CuAlSi2N4 (space group #82) by r²SCAN -> calculated density 4.29 g/cm^3, decomposition energy (negative if stable) 86 meV atom⁻¹, E_coh 5.57 eV per atom
BaPb2As2 (space group #164), lattice parameters set to BaCd2As2 values by PBE -> electronic density of states near the Fermi level (within about 0.2 eV) 0.227 states/eV per atom
LaCeTeF4 (space group #186) by a learned potential, quasi-harmonic to first order, on a structure that the potential relaxed and DFT didn't -> average linear thermal expansion coefficient at 300 K (machine-learning potential) 13.1 ppm/K, mean linear thermal expansion coefficient from 300 to 1000 K predicted by a machine-learning potential 14.0 ppm/K, average Grüneisen parameter at 300 K from a machine-learning potential 1.78, αV KT (300 K, ML potential) 3.83 MPa/K, a-axis CTE at 300 K (MLIP) 12.9 ppm/K, b-axis CTE at 300 K (ML potential) 12.9 ppm/K
Rb2PdC2 (space group #164) by revPBE -> calculated smallest direct gap 1.620 eV; vs expt.: smallest direct gap = 2.77 eV (powder, diffuse reflectance)